Simulation summary

According to r²SCAN's bands with HSE06's correction to the gap (with spin-orbit coupling), Li2SnTeO6 [R3] (temperature: 300, carriers: electrons, doping: 19) has a calculated SOC-corrected band gap of 3.83 eV. Experimentally, Li2SnTeO6 (Pnn2) has a band gap of 4.0 eV.

According to derived from HSE06 and from r²SCAN's bands with HSE06's correction to the gap (with spin-orbit coupling), tetragonal ThOS [P4/nmm] (temperature: 300, carriers: holes, doping: 19) has a calculated SOC-corrected band gap of 1.89 eV. As measured, it has a band gap of 2.22 eV (single crystal, single-crystal optical absorption).